First-principles data

At the PBEsol level, AlB2-type TiB$_{2}$ (#191) (uniaxial strain ∥ [1$\bar{1}$00]: -1.2%) shows a DOS within ~0.2 eV of E$_{F}$ of 0.124 states/eV per atom, a polarization-averaged intraband plasma energy of 3.667 eV, a (ρλ)_avg over directions of 22.86 10⁻¹⁶ Ω m², a strain energy of 2.502 meV/atom and a longitudinal stress in uniaxial tension (+) or compression (−) of -8.028 GPa. At the r2SCAN level, cubic EuPt$_{4}$Ag (#216) (remark: the magnetic order is undecided) shows a net spin moment of 1.14 μ_B/atom. At the r2SCAN+rVV10 level, cubic CsSnCl3 (Pm-3m) shows a theoretical density of 3.53 g/cm^3, a decomposition energy ΔE$_{d}$ (compound minus competing phases) of 27 meV/atom and a cohesive energy of 3.33 eV/atom. Experiment gives CsSnCl3 (monoclinic, P21/c) a density of 3.46 g/cm³ (single crystal, X-ray density). At the r2SCAN level, rhombohedral Na$_{5}$U$_{3}$O$_{12}$ (#148) (spin-restricted) shows a theoretical density of 5.92 g/cm^3, a cohesive energy of 5.52 eV/atom and a total density of states (TDOS) at E$_{F}$ of 0.761 per eV per atom. At the PBE level, rhombohedral RbTaN$_{2}$ (#166) shows a theoretical density of 8.26 g/cm^3, a decomposition energy ΔE$_{d}$ (compound minus competing phases) of 225 meV/atom and a cohesive energy of 5.55 eV/atom. At the optB86b-vdW level, BaAg2S2 (P-3m1) shows a heat of formation of -0.94 eV/atom. According to r2SCAN+rVV10, rhombohedral RbErS$_{2}$ (#166) has a theoretical density of 4.99 g/cm^3 and a decomposition energy ΔE$_{d}$ (compound minus competing phases) of -111 meV/atom. According to r2SCAN, orthorhombic Fe$_{2}$Co$_{3}$Ni$_{3}$ (#69) has a DOS within ~0.2 eV of E$_{F}$ of 0.646 states/eV per atom, a spin polarisation of the electronic states near the Fermi level of -63.40 % and a maximum local spin moment of 3.023 Bohr magnetons. According to rev-vdW-DF2, a 2D form of tetragonal FeS (#129) (N = 3 layers) (remark: doubtful) has an energy of cleavage of 0.41 J m-2. According to r2SCAN, Co5Ni2P (Cmcm) has a mean atomic volume of 10.8 Å3/atom. At the the Bethe-Salpeter equation (on r2SCAN's bands) level, monoclinic Ba$_{2}$(SeO$_{3}$)(SeO$_{4}$) (#14) shows a S$_{1}$ exciton binding energy (BSE) of 1.065 eV, an energy of the first bright exciton relative to the lowest singlet exciton of 0.000 meV, an energy of the first non-dark singlet exciton relative to the lowest singlet of 0.000 meV, a total oscillator strength of the lowest bright exciton of 0.14 per nm³, an oscillator strength f of the lowest-energy bright exciton, maximized over light polarization of 0.4 per nm³ and a ΔE$_{ST}$ of 816.3 meV. At the r2SCAN+U level, cubic Co$_{3}$O$_{4}$ shows a theoretical density of 6.05 g/cm^3. When Co3O4 (Fd-3m) is measured, the density is 6.07 g/cm³ (cubic, 298 K). According to r2SCAN, BaGe2 (Cmcm) has a theoretical density of 5.40 g/cm^3, a cohesive energy of 3.60 eV/atom and a total density of states (TDOS) at E$_{F}$ of 0.642 per eV per atom. Experimentally, BaGe2 (orthorhombic BaSi2 type, Pnma) has a density of 5.14 g/cm³. At the r2SCAN level, SmZrSb (I4/mmm) shows a mean atomic volume of 26.3 Å3/atom. At the r2SCAN+rVV10 level, orthorhombic Cu$_{2}$O$_{3}$ (#43) shows a modulus of elasticity in shear of 57 GPa and a modulus of elasticity in tension of 149 GPa. At the PBEsol level, cubic SbAl$_{3}$As$_{4}$ (#215) shows a heat of formation of -0.14 eV/atom. According to PBEsol, TaMo (Pm-3m) has a bulk resistivity at room temperature of 4.2 μΩ cm. At the r2SCAN level, triclinic Li$_{4}$WO$_{5}$ (#2) shows a mean atomic volume of 8.8 Å3/atom. According to PBEsol, monoclinic ordered Rb$_{0.5}$Li$_{0.5}$F (#15) (uniaxial strain ∥ [100]: +1%) has a strain energy of 0.241 meV/atom and a longitudinal stress in uniaxial tension (+) or compression (−) of 0.503 GPa. At the r2SCAN+U+rVV10 level, tetragonal MnTi$_{2}$O$_{4}$ (#76) shows a theoretical density of 4.43 g/cm^3 and a decomposition energy ΔE$_{d}$ (compound minus competing phases) of -4 meV/atom. Experiment gives MnTi2O4 (spinel, Fd-3m) a density of 4.37 g/cm³ (pycnometry). According to r2SCAN+rVV10, monoclinic Y(BH$_{4}$)Br$_{2}$ (#12) has a theoretical density of 3.10 g/cm^3, a decomposition energy ΔE$_{d}$ (compound minus competing phases) of 37 meV/atom and a cohesive energy of 3.77 eV/atom. At the r2SCAN+rVV10 level, a 2D form of WSSe shows a calculated min. direct gap of 1.939 eV. At the LDA level, double perovskite Cs$_{2}$NaBiCl$_{6}$ shows a mean atomic volume of 29.3 Å3/atom. Measurements on it find a volume of 31.87 Å³/atom (298 K, diffraction). At the HSE06 level, α-LiNH$_{2}$ shows a calculated energy gap of 4.87 eV.